First-principles data

GaBP2 in P3m1, no. 156, (11-20) in-plane biaxial strain of +0.8%; GW (G0W0 from r2SCAN); calculated minimum direct band gap 1.340 eV
Ca2Ag2In3 in C2/m, no. 12; r2SCAN; unscreened Drude plasma frequency ħω_p 4.69 eV; smallest principal Drude plasma energy ħω_p 4.33 eV; position of the lowest plasmon resonance 10.81 eV; plasmonic quality factor −ε1/ε2 at 633 nm 0.64; solar energy absorption of an opaque layer 32 %; visible transmittance T_vis at a film thickness of 10 nm 27 %
K2Cu2USe4 in C2/m, no. 12; r2SCAN+rVV10; absolute value of the spin moment μS at the U site (SOC included) 1.89 Bohr magnetons
SrZnPF in P4/nmm, (102) surface, ending in ZnF over SrP, from the bulk band edges; HSE06; surface ionization energy 4.03 eV
Ba2Bi2O7 in Imma, no. 74, substitutional N impurity at the O site (N_O), Wyckoff 4e, x = 0, y = 0.25, z = 0.85, equilibrated with the competing phases the compound would decompose into; r2SCAN with HSE06 band edges (remark: further charges may be stable); formation energy (charge +2, Fermi level at VBM) 1.89 eV
Sr8Bi5Se in I-4, no. 82; r2SCAN+rVV10; Sr 4d contribution to N(EF) in states per eV per Sr atom 0.23; Bi 6s contribution to N(EF) in states per eV per Bi atom 0.004; Bi 6p contribution to N(EF) in states per eV per Bi atom 1.01; Se 4p contribution to N(EF) in states per eV per Se atom 0.063
Ti2Ni2Sn in P4_2/mnm, no. 136; PBEsol; calculated band gap 0.00 eV
Cu3Al(001)/MoSe2(0001) stack; r2SCAN+rVV10; shortest nearest-neighbour distance across the interface 2.43 Å; interface dipole potential 0.25 eV
MoCo2Au2 in P-3m1, no. 164; HSE06; lowest zone-center optical phonon frequency (negative if imaginary) 31.19 cm-1
CaPt7Sb2P2 in I4/mmm, no. 139; r2SCAN; CIELAB lightness L* 81; CIELAB a* -2; CIE 1976 b* coordinate 0.00; C* (CIELAB color) 2
Sc4HfCo5 in P4/mmm; r2SCAN; Re(ε) at 633 nm 9.6; imaginary permittivity ε″ at 633 nm 14
La2Pd12Si7 in P-3, no. 147; r2SCAN; E_form -0.81 eV atom⁻¹
CaLaRh2Al in Imm2, no. 44; r2SCAN; E_form -0.78 eV atom⁻¹
Sr2AgIn2 in C2/m, no. 12; r2SCAN (remark: metallic, and in good metals electrons carry most of the heat); B/G 2.13; longitudinal sound velocity 3.28 km s⁻¹; speed of sound (transverse waves) 1.76 km s⁻¹; average sound velocity 1.97 km s⁻¹; Debye temperature 187 K; minimum lattice thermal conductivity 0.38 W/m·K
C18H32CdN6O6S2 in P-1; r2SCAN+rVV10 shifted to the HSE06 gap; direct absorption onset at α = 1 μm⁻¹ 3.88 eV; calculated onset energy in excess of the band gap Eg 0.04 eV; direct absorption onset at α = 10 μm⁻¹ 4.30 eV; absorption coefficient at 589 nm from direct transitions 0.00 per μm; ideal solar cell efficiency η (thickness L = 0.5 μm, direct absorption) 0.1 %
SbF3 in R-3, no. 148; r2SCAN+rVV10; volume per atom 20.1 Å3/atom; vs observed: SbF3 (Ama2): volume = 16.76 Å³/atom (diffraction)
NaAlSiO4 in I-4; PBEsol; Voigt–Reuss–Hill shear modulus 33.56 GPa; Hill Young's modulus EH 84.19 GPa; elastic tensor component C11 107.3 GPa; elastic tensor component C12 21.56 GPa; elastic tensor component C13 42.59 GPa; vs observed: NaAlSiO4 (nepheline, P63): shear modulus = 28.2 GPa (natural mineral, Southeast Tuva), Young's modulus = 70.1 GPa (natural mineral, Southeast Tuva)
GaN, vacancy-Be pair (v_Ga–Be_Ga); HSE06 (remark: Be_Ga–v_Ga(+1) can rearrange into a lower defect; the host may rearrange around Be_Ga–v_Ga(+1); Be_Ga–v_Ga can rearrange into a lower defect); μ_spin(q = +1) 1 Bohr magnetons
KZr(HPO4)(PO4) in P2/c, no. 13; HSE06; calculated band gap 6.18 eV
luzonite-type In0.25Ga0.75P; r2SCAN (remark: signs depend on the cell's orientation); purely electronic Pockels coefficient r41 -2.18 pm/V
PuAl4 in Imma; r2SCAN; volume per atom 18.8 Å3/atom
La6Si2Te3Se in C2/m, no. 12; r2SCAN+rVV10; N(EF) 0.39 per eV per atom
RuAl5 in I4/mcm, no. 140; PBEsol; volume per atom 16.4 Å3/atom
YPdCu in C2/m, no. 12; r2SCAN; N(EF) 0.46 per eV per atom